{"formula": "L12 CrPt3", "xc": "r2SCAN+SOC", "density of states within about 0.2 eV of the Fermi level [states/eV per atom]": 1.204, "largest spin moment on one atom [μB]": 3.205, "largest orbital moment on one atom, in size [μB]": 0.151, "experimental value": "ordered moment 2.88 μB (for Cr, polarized neutron diffraction)"}